Computed values

B3LYP gives ilmenite sodium bismuthate (#148) a unit-cell parameter a of 5.628 Å and a c-axis lattice parameter of 16.219 Å. In experiments on it, a = 5.567, c = 15.989 Å (neutron powder diffraction).
r2SCAN with spin–orbit coupling gives n-type carriers in Mg2SiO4 (magnesium orthosilicate) (#36) a peak relaxation-time-normalized power factor at room temperature of 2.6 ×10¹⁰ W/(m K² s), a peak relaxation-time-normalized power factor at 600 K of 7.2 ×10¹⁰ W/(m K² s) and a peak relaxation-time-normalized power factor at 900 K of 13 ×10¹⁰ W/(m K² s).
DFT-r2SCAN gives K2LiAlP2 (Ibam) (at 300 K) a κ_L,a of 4.3 W m⁻¹ K⁻¹, a κ_ph ∥ b of 2.0 W m⁻¹ K⁻¹ and a c-axis lattice thermal conductivity of 5.8 W m⁻¹ K⁻¹.
HSE06+BSE predicts that C8H10N2O6 (#1) (+2.4% [100] uniaxial strain) has a binding energy E_bind of the lowest momentum-direct exciton of 2.432 eV.
DFT-HSE06 predicts that KNaIn2Br4 (#10) has a calculated band-gap energy of 3.21 eV.
DFT-r2SCAN predicts that Pd4Zn3In (#166) has an ε_1 at 633 nm of -8.0 and an imaginary relative permittivity (2nk) at 633 nm of 5.9.
r2SCAN+U predicts that Ba2NiPoO6 (#12) has a Ni-site μ_spin magnitude (incl. SOC) of 1.65 Bohr magnetons.
r2SCAN+U gives Ca2InMoO6 (#12) an energy above the ground-state hull of 51 meV per atom and a density of 5.12 g/cm³.
r2SCAN+rVV10 and r2SCAN gives SnSiSe4 (P-42c) a Froehlich coupling parameter of the electron polaron of 0.480, a polaron binding energy E_pol (electron) of 11 meV, a polaronic electron mass of 0.19 mₑ and an effective LO phonon energy ħω_LO of 23 meV.
r2SCANh predicts that Cs2CuNbTe4 (Fddd) has a net magnetization of 0.00 μB per atom.
DFT-r2SCAN predicts that Hf2ZrSi2 (#127) has a calculated band-gap energy of 0.00 eV.
DFT-HSE06 gives the (110) surface of Cd3ZnTe4 (I-42m) (ending in CdZnTe2 over Te, from the bulk band edges) a surface electron affinity of 4.03 eV.